DFT results

Crystal  Space group  Case  Functional  Remark  Result  experimental value
hydrogen fluoride  Fm-3m  at 1.5 GPa  r²SCAN+rVV10  -  V/N 5.0 Å^3/atom  -
VO2Te  C2/m  -  r2SCAN  -  magnetic transition temperature (MFA) 287 K; Θ_CW 287 K; energy width of the spin-wave spectrum 207 meV  -
MgAl2O4  Cmcm  +1.5% uniaxial strain along [100]  OFR2  -  V/N 8.6 Å^3/atom  unstrained MgAl2O4 (Fd-3m): volume 9.87 Å³/atom (diffraction)
Tc3Se4I  P21/c  Tc vacancy, site 4e at 0.04 0.06 0.66  HSE06  further charges may be stable  transition level ε(+/0) measured from the VBM 0.14 eV; transition level ε(+/0) measured down from the CBM 1.31 eV; transition level ε(0/-) measured from the VBM 0.74 eV; transition level ε(0/-) measured down from the CBM 0.70 eV; transition level ε(-/2-) measured from the VBM 1.26 eV; transition level ε(-/2-) measured down from the CBM 0.19 eV  -
Hf6CuGa2  P-62m  -  r2SCAN  -  a-axis lattice constant 7.726 Å; lattice constant c 3.374 Å  -
MgV4O10  P-1  -  r²SCAN+U  -  11 component of the elastic stiffness tensor in Voigt notation 40.2 GPa; 12 component of the elastic stiffness tensor in Voigt notation 23.9 GPa; 13 component of the elastic stiffness tensor in Voigt notation 38.9 GPa; 22 component of the elastic stiffness tensor in Voigt notation 164 GPa; 23 component of the elastic stiffness tensor in Voigt notation 72.2 GPa; 33 component of the elastic stiffness tensor in Voigt notation 195 GPa  -
Rh5Zn4Al  P4/mmm  -  r2SCAN  -  heat of formation -0.61 eV per atom  -
SnZnSSe  P3m1  two-dimensional crystal, 1 layer  rVV10  doubtful  CBM depth below vacuum 4.19 eV  -